Crystal & Symmetry & Case & Method & Remark & CBM effective mass [m_0] & expt. \\
\hline
Ag3AsS4 (silver thioarsenate) & #31 & applied [100]–[010] shear of +2.25% & MS-B86bl & - & 0.16 & - \\
In3P2As & #119 & - & DFT (PBEsol) & doubtful: the gap is so narrow that the bands may be inverted & 0.02 & - \\
SnGeO3 & P21/m & - & SCAN+rVV10 & doubtful & 0.49 & - \\
AlB4N3P2 & #42 & - & DFT (LDA) & - & 0.45 & - \\
Ag2ZnSiSSe3 & #8 & - & DFT (r2SCAN) & - & 0.16 & - \\
Rb3Cl2F & Immm & - & r2SCAN+rVV10 & - & 0.46 & - \\
Mn2Ru(CN)6 & P-31m & - & DFT (r2SCAN) & - & 1.20 & - \\
Hg2CdO2(SeO4) & #2 & - & DFT (r2SCAN) & - & 0.41 & - \\
Bi2O2Se & I4/mmm & - & DFT (r2SCAN) & - & 0.20 & electron mass = 0.14 m_e (body-centred tetragonal, single crystal, in the basal plane, 10 K, ARPES) \\
NaLi4Cl5 & C2/m & - & DFT (r2SCAN) & - & 0.47 & - \\
Mg2AgInSe4 & #121 & - & MS-B86bl & - & 0.16 & - \\
LaOS & #64 & - & DFT (r2SCAN) & - & 0.73 & - \\
Ca3GeO5 & #215 & (001) biaxial strain, ε = -1% & hybrid DFT (HSE06) & - & 0.42 & - \\
Cd2InSbO6 & R3 & - & DFT (r2SCAN) & - & 0.19 & - \\
C19H16BrOP & #4 & - & r2SCAN+rVV10 & - & 8.60 & - \\
Zn2GeSiN4 & #82 & - & DFT (r2SCAN) & - & 0.27 & - \\